Computed values

Hf4CN3 [P4/mmm]
functional: DFT (r2SCAN)
DOS near E_F (about ±0.4 eV): 0.258 states/eV per atom

ZnC2O4N4H6 (zinc carbazate) [Pc]
functional: r2SCAN+rVV10
rms vibrational amplitude of H in the a direction at 298 K: 0.189 angstrom
rms vibrational amplitude of H in the b direction at 298 K: 0.183 angstrom
u_rms,∥c(H, 298 K): 0.185 angstrom

TlAg2TcCl8 [P-1]
functional: r2SCAN+rVV10
E_hull: 60 meV atom⁻¹
cohesive energy: 3.05 eV/atom
mass per unit volume: 4.60 g/cc
formation enthalpy with spin-orbit coupling: -0.883 eV/atom

NaMgPO4 [Pnma]
functional: DFT (r2SCAN)
m*_DOS (electrons): 0.48 m_0
effective conduction band density of states (300 K): 8.4e+18 cm^-3
energy distance from the lowest conduction band to the next: 1.43 eV
effective hole mass: 7.1 m_0
hole DOS effective mass: 18 m_0
hole effective density of states (Nv) at 300 K: 1.9e+21 cm^-3

GeSbTe glass (atomic ratio Ge:Sb:Te = 10:36:54)
functional: r2SCAN+rVV10
remark: a learned potential made the glass
c_v (harmonic, 500 K): 0.206 J g⁻¹ K⁻¹
c_v (harmonic, 600 K): 0.207 J g⁻¹ K⁻¹

A-type lanthanum sesquioxide
functional: hybrid DFT (HSE06)
K_0: 123 GPa
expt.: bulk modulus 113 GPa (A-type hexagonal)

CoAs (cobalt monoarsenide) [Pnma]
functional: DFT (r2SCAN)
ω_max: 305 cm-1
mean phonon frequency: 196 cm-1
Debye temperature from the mean phonon frequency: 375 K
largest gap in the vibrational density of states (VDOS): 0 cm-1
vibrational zero-point energy: 36.4 meV atom⁻¹
heat capacity per unit mass at constant volume and 298 K: 0.344 J g⁻¹ K⁻¹
expt.: Debye temperature 397 K (orthorhombic MnP-type, single crystal, calorimetric, heat capacity)

Au3InSn3 [R-3], tin-119 Mössbauer spectra
functional: DFT (r2SCAN)
Sn Mössbauer isomer shift with respect to CaSnO3 or SnO2: 2.57 mm/s
Sn quadrupole splitting: -0.93 mm/s
electric field gradient V_zz at Sn: 10.7 ×10²¹ V/m²
EFG asymmetry parameter η at the Sn site: 0.54

DyErCu2O2Se2 [P4mm]
functional: hybrid DFT (HSE06)
remark: 4f levels left out
calculated bandgap: 2.37 eV

Hf5N2 [C2/c]
functional: DFT (PBEsol)
mass per unit volume: 13.55 g/cc
energy above the convex hull of competing phases: 17 meV atom⁻¹
D(E_F): 0.58 per eV per atom

BaAl2TiO6 [C2/c]
functional: DFT (r2SCAN)
electron m* at 6° relative to the c axis: 25 m_0
electron effective mass along b: 35 m_0

TiTaTe4 [P-3m1]
functional: r2SCAN+rVV10
ρλ product: 20.6 10⁻¹⁶ Ω m²
best-axis ρλ product: 14.8 10⁻¹⁶ Ω m²
resistivity times electron mean free path along the axis where the product is largest: 95.9 10⁻¹⁶ Ω m²
net transport spin polarization along the majority-spin direction: 0.00 %

Al3BN2As2 [P3m1]
functional: DFT (PBEsol)
remark: without LO-TO splitting
highest Γ-point phonon frequency: 863 cm-1

AlV2O4 [Cmmm]
functional: DFT (r2SCAN)
largest site-resolved magnetic moment: 1.80 μB
saturation magnetic polarisation J_s: 0.00 T
abs(P(E_F)): 0.00 %
magnetic energy difference ΔE = E_other − E_FM (lowest-energy other order): -138.1 meV per magnetic atom

Hf6IrIn2 [P-62m]
functional: DFT (r2SCAN)
ħω_p (intraband, unscreened): 3.54 eV
lowest bare plasma energy over all polarisations: 1.97 eV
lowest plasmon energy: 15.72 eV
solar absorptivity of the opaque material: 46 %
daylight transmittance of a 10 nm film: 27 %
hyperbolic spectral bandwidth Δ(ħω): 0.00 eV

V3Mo2Cr [Cmmm]
functional: DFT (r2SCAN)
magnetic moment: 0.00 Bohr magnetons per atom

ZrTiCoPd, film, in (110) orientation,, about 8 Å thick (on the ordered crystal's own axes)
functional: DFT (r2SCAN)
DOS near E_F (about ±0.2 eV): 0.834 states/eV per atom

BaYCuSeS2 [Cmcm], positive charge carriers (holes)
functional: HSE06+SOC
S (300 K, doping 1e+18 cm⁻³): 466 μV/K
S (300 K, doping 1e+19 cm⁻³): 274 μV/K
S (300 K, doping 1e+20 cm⁻³): 126 μV/K
S (300 K, doping 1e+21 cm⁻³): 49 μV/K

Sc4Te4Se [C2/m]
functional: r2SCAN+rVV10
density of states at the Fermi level with spin-orbit coupling: 0.44 per eV per atom

Hf2ZrTaN4 [P3m1]
functional: WC
DOS near E_F (about ±0.2 eV): 0.344 states/eV per atom

I-4 Ni3P(110) on P213 FeSi(110)
functional: r2SCAN+rVV10
remark: this method failed a lab check: work of separation
work of separation: 2.96 J/m2

MgNi3Al2 [P4/mmm]
functional: DFT (r2SCAN)
nearest-neighbour bond length d(Ni–Al): 2.43 angstrom
nearest-neighbour bond length d(Mg–Ni): 2.69 angstrom

VCuCd2 [P4/mmm]
functional: DFT (r2SCAN)
magnetic moment: 0.00 Bohr magnetons per atom

Ba2Bi2O7 [Imma], n-type carriers
functional: r2SCAN+SOC
remark: The undoped crystal's own electrons and holes change the coefficient by 10 μV/K or more up to 10¹⁸ per cm³ at 600 K and up to 10¹⁹ at 900 K, and the second set's often at heavier doping and lower temperature too. Those values hang on the gap, and on giving electrons and holes the same relaxation time. r2SCAN usually makes a gap too narrow. HSE06 gives these bands a gap of 1.47 eV
(PF/τ)_max (300 K): 2.4 ×10¹⁰ W/(m K² s)
(PF/τ)_max (600 K): 6.5 ×10¹⁰ W/(m K² s)
(PF/τ)_max (900 K): 12 ×10¹⁰ W/(m K² s)